DFT results

Task: estimate the r2SCAN+rVV10 with HSE06 band edges result for the Vac_{K} defect in K3PaSn2S6 (C2/m, No. 12) (site 4g at 0 0.32 0, in the growth that favours it most).
Answer: energy of defect formation with the Fermi level at the gap centre -0.12 eV

Q: What does r2SCAN+rVV10 give for Al4C3(0001) covered by TaP(101) (remark: this method failed a lab check: work of separation)?
A: The work of interfacial separation is 1.33 J m-2.

Q: What does r²SCAN give for KSbO(OH)4 (P-1, No. 2)?
A: The volume per atom is 10.6 Å^3/atom.

Q: What does r2SCAN with HSE06 band edges give for C on Sb's site in TaRuSb (F-43m) (in the growth that favours it most)?
A: The energy of defect formation with the Fermi level at the gap centre is 5.99 eV.

Q: What does r²SCAN give for K3PO4 (Pnma, No. 62) (remark: without LO-TO splitting)?
A: The ω_max(Γ) is 1050 cm^-1.

Q: What does r²SCAN give for CaLa2C (P-3m1, No. 164)?
A: The EFG asymmetry parameter η at the Ca site is 0.00 and the EFG asymmetry parameter η at the La site is 0.00.

Q: What does BLYP give for InN?
A: The isotropic modulus of rigidity is 54.3 GPa, the polycrystalline Young's modulus E is 139 GPa, the isotropic Poisson ratio ν is 0.284, the C11 is 187 GPa, the C12 is 77.3 GPa and the C13 is 60.8 GPa.
In the lab, InN (P63mc) shows a C12 of 104 GPa (298 K). In the lab, InN (P63mc) shows a C11 of 225 GPa (film, grazing-incidence inelastic x-ray scattering) and a C13 of 108 GPa (film, grazing-incidence inelastic x-ray scattering).

Q: What does r²SCAN give for Mg6Hf2N6ClF (Fm-3m, No. 225)?
A: The high-frequency dielectric constant is 6.03, the lowest Γ-point optical vibrational wavenumber is 112 cm^-1, the highest zone-centre phonon wavenumber with the longitudinal-optical (LO) correction is 736 cm^-1 and the mean infrared-active phonon frequency is 163 cm^-1.

Q: What does r²SCAN give for Sc6HfZr5 (C2/m, No. 12)?
A: The absorption cross section per unit volume of a small sphere in water from 400 to 700 nm is 19 μm²/μm³ and the absorption cross section per unit volume of a small sphere in water from 700 to 1350 nm is 5.0 μm²/μm³.

Q: What does r2SCAN+U+rVV10 give for MnAl2I6Br2 (C2/m, No. 12)?
A: The energy above the convex hull is 4 meV atom⁻¹, the theoretical density is 4.12 g/cc and the energy of formation including the spin-orbit interaction is -0.874 eV/atom.

Q: What does r²SCAN give for Ti2Ru3Sn (P4/mmm, No. 123)?
A: The formation energy from the elements is -0.62 eV/atom.

Task: estimate the HSE result for a (010)-oriented surface of SiGe (Pnnm, No. 58) (11.8 Å film, hydrogen-capped).
Answer: surface electron affinity 3.15 eV

Task: estimate the HSE result for Cd2GeP4 (Pnma, No. 62).
Answer: theoretical Eg 1.26 eV

Task: estimate the HSE06+SOC result for holes in KScF4 (C2/m) (remark: The holes are so heavy that they may hop rather than move in bands, which the calculation assumes).
Answer: highest power factor normalised by the relaxation time at 300 K 7.2 ×10¹⁰ W/(m K² s), highest power factor normalised by the relaxation time at 600 K 7.0 ×10¹⁰ W/(m K² s) and highest power factor normalised by the relaxation time at 900 K 6.3 ×10¹⁰ W/(m K² s)

Q: What does r²SCAN give for Zr4IrPd (Cmmm, No. 65)?
A: The unscreened free-carrier plasma energy ħω_p is 4.01 eV, the minimum principal-axis bare plasma energy ħω_p,min is 3.88 eV, the energy of the lowest-lying plasmon is 13.14 eV, the quasi-static Q_LSPR (−ε1/ε2) at 633 nm is 0.15, the percentage of solar radiation absorbed by an opaque slab is 38 % and the daylight transmission at 10 nm thickness is 19 %.

Task: estimate the r2SCAN+rVV10 result for Zr2Te7 (P-31m).
Answer: layer exfoliation energy 19.3 meV Å⁻² and exfoliation energy excluding the vdW contribution 4.8 meV Å⁻²

Q: What does r2SCAN+rVV10 with HSE06 band edges give for the Zn2PN3(100)/rhombohedral MoS2(0001) heterointerface?
A: The hole barrier from Zn2PN3 into MoS2 is -0.02 eV and the electron barrier from MoS2 into Zn2PN3 is 2.78 eV.

Q: What does r²SCAN give for Y2Cu3Ga6 (P-62m, No. 189)?
A: The principal EFG component Vzz at the Y site is -1.56 ×10²¹ V/m², the EFG asymmetry parameter η at the Y site is 0.00, the principal EFG component Vzz at the Cu site is -1.01 ×10²¹ V/m², the EFG asymmetry parameter η at the Cu site is 0.18, the size of the Cu NMR quadrupolar coupling CQ is 5.38 MHz and the highest Cu NQR frequency is 2.70 MHz.

Q: What does HSE06+SOC give for electron transport in RbAuBr3 (C2/m, No. 12)?
A: The Seebeck coefficient at 600 K and a carrier concentration of 1e+18 cm⁻³ is -515 uV/K, the Seebeck coefficient at 600 K and a carrier concentration of 1e+19 cm⁻³ is -318 uV/K, the Seebeck coefficient at 600 K and a carrier concentration of 1e+20 cm⁻³ is -127 uV/K and the Seebeck coefficient at 600 K and a carrier concentration of 1e+21 cm⁻³ is -41 uV/K.

Task: estimate the r2SCAN+rVV10 result for Y6SnAs2Te3 (C2/m, No. 12).
Answer: intraband plasma frequency 3.51 eV, Fermi velocity vF (rms) 6.23 ×10⁵ m/s, ρλ 26.3 ×10⁻¹⁶ Ω m², lowest Drude plasma frequency 2.94 eV, maximum plasma frequency 3.82 eV and ρλ product along the best axis 21.6 ×10⁻¹⁶ Ω m²

Task: estimate the r²SCAN result for MoSBr (F-43m).
Answer: maximum longitudinal piezoelectric stress coefficient 0.18 C/m2, maximum longitudinal piezoelectric strain coefficient 2.1 pC/N, largest piezoelectric shear constant d 3.6 pC/N, absolute value of the hydrostatic piezoelectric charge coefficient 0.0 pC/N, largest longitudinal open-circuit electric field per unit uniaxial stress 28.0 mV m/N and highest thickness coupling coefficient k_t² 0.4 %

Task: estimate the r2SCAN+rVV10 result for CdGa2SnAs4 (I-4, No. 82).
Answer: volume per atom 25.0 Å^3/atom

Task: estimate the optB86b-vdW result for Cd2I3Cl3 (C2, No. 5).
Answer: theoretical Eg 2.22 eV

Task: estimate the r²SCAN result for RbGdZnO3 (Cmcm).
Answer: incompressibility 52 GPa